First-principles data

r2SCAN+D4, harmonic predicts that 1T-ZrTe2 has an upper limit of the r2SCAN phonon spectrum of 223 cm-1, a phonon zero-point energy computed with the r2SCAN functional of 20.9 meV/atom, a most negative phonon frequency with r2SCAN+rVV10 (imaginary shown as negative, 0 if no mode is imaginary) of 0 cm-1 and a molar heat capacity at constant volume at 298 K (harmonic, r²SCAN) of 72.9 J/(mol K). When it is measured, the heat capacity is 74.1 J/(mol K) (298.15 K, low-temperature calorimetry).